Calculated properties

Task: estimate the r2SCAN result for Ti<sub>5</sub>Nb<sub>5</sub>Ge<sub>6</sub> (Amm2).
Answer: calculated E<sub>g</sub> 0.00 eV

Task: estimate the HSE06 result for AuGaS<sub>2</sub> (I-42d) (at the lattice parameters of AgGaS<sub>2</sub>).
Answer: calculated E<sub>g</sub> 1.00 eV

Task: estimate the r²SCAN+rVV10 result for C<sub>7</sub>H<sub>6</sub>Cl<sub>2</sub>N<sub>2</sub>S (P-1).
Answer: calculated E<sub>g</sub> 3.36 eV

Task: estimate the OFR2 result for VCr2 (Cmcm).
Answer: calculated E<sub>g</sub> 0.00 eV

Task: estimate the r²SCAN+rVV10 result for PaF<sub>5</sub> (I4/m).
Answer: calculated E<sub>g</sub> 4.68 eV

In the lab, Y2MgS4 (phase not stated) shows a band gap of 2.38 eV (monoclinic).
Task: estimate the r2SCAN result for spinel Y<sub>2</sub>MgS<sub>4</sub>.
Answer: calculated E<sub>g</sub> 2.27 eV

Q: What does HSE06 give for ordered LiAl<sub>0.5</sub>Ga<sub>0.5</sub>I<sub>4</sub> (C2) (ε_[001] = +1.5%, uniaxial)?
A: The calculated E<sub>g</sub> is 3.82 eV.

Q: What does r2SCAN give for CsYBe<sub>2</sub>F<sub>8</sub> (R32)?
A: The calculated E<sub>g</sub> is 7.52 eV.

Q: What does HSE06 give for LiBa<sub>2</sub>CuP<sub>2</sub> (P-6m2)?
A: The calculated E<sub>g</sub> is 1.03 eV.

Task: estimate the HSE06+D3(BJ) result for ordered Ga<sub>0.625</sub>Al<sub>0.375</sub>Te<sub>0.125</sub>Se<sub>0.875</sub> (P3m1) (-0.75% biaxial strain parallel to (0001)).
Answer: calculated E<sub>g</sub> 0.90 eV

Task: estimate the MS-B86bl result for Nb<sub>3</sub>Zn (Pm-3n).
Answer: calculated E<sub>g</sub> 0.00 eV

Experimentally, GdFeO3 (Pnma) has a band gap of 2.18 eV (powder, UV-vis diffuse reflectance).
Task: estimate the r²SCANh result for orthorhombic gadolinium orthoferrite.
Answer: calculated E<sub>g</sub> 3.08 eV